MgZrRhAl (F-43m) by PBEsol => lowest ω_opt(Γ) (< 0 if imaginary) 161.0 cm⁻¹
Ni5ZrP2 (Immm, orthorhombic) by r2SCAN => unscreened free-carrier plasma energy ħω_p 3.23 eV, lowest of the three principal unscreened plasma energies 3.03 eV, energy of the lowest plasmon mode 19.61 eV, −Re(ε)/Im(ε) at a wavelength of 633 nm 0.11, solar energy absorption of an opaque layer 45 %, T_vis of a 10 nm film 30 %
Ag8GeS6 (Pna2_1, orthorhombic) by rev-vdW-DF2 (remark: it relaxed far from the starting structure) => enthalpy of formation -0.15 eV atom⁻¹; vs experiment: formation enthalpy = -287.9 kJ/mol, or -0.1989 eV/atom (powder, 298 K, EMF with Ag4RbI5 solid electrolyte)
TiIrGe (P-62c) by r2SCAN => DOS(EF) 0.42 per eV per atom
AlLaSrGeN4 (I-4, tetragonal) by an estimate of Ce³⁺'s light (PBEsol ΔSCF and a learned potential's force constants, scaled to measurement) => estimated Ce³⁺ 5d–4f photoluminescence (PL) energy 2.66 eV
NiPSe3 (C2/m, monoclinic), 2D sheet, 2-layer slab by PBEsol+DMFT (remark: not the ground state) => largest lasting magnetic moment of any d shell in the paramagnetic regime 1.779 Bohr magnetons, largest instantaneous d-electron local moment 1.853 Bohr magnetons
Nb2Hf4O13 (Ima2, orthorhombic) by HSE06 => theoretical smallest direct gap 3.53 eV
EuRbGeS4 (P2_1, monoclinic), Eu-151 Mossbauer data by r2SCAN+rVV10 => Eu isomer shift δ (vs. EuF3) -3.1 mm/s
D03 WTa3, (110) face, 4.6 Å slab by r2SCAN => mean nearest-neighbour distance 2.650 angstrom, slab thickness between the outermost nuclei 2.308 angstrom, minimum atomic pair distance r_min 2.622 angstrom
diopside-type MgCaGe2O6 by r2SCAN => maximum polar LO phonon wavenumber 886 cm⁻¹
a-AlO1.29N0.14/ML MoS2 interface by r2SCAN with hybrid band edges (remark: a learned potential made the glass; this method failed its lab check) => conduction band discontinuity (AlO1.29N0.14 relative to MoS2) 2.194 eV, valence band discontinuity (hole barrier) 2.197 eV
Ca3BO3P (P6_3/mmc, hexagonal), at 600 kelvin by r2SCAN => 100 × F_cubic/F_harmonic at classical thermal displacements 20, % of heat-carrying phonon scattering from 4ph processes 18, tunnelling contribution as a percentage of thermal conductivity 25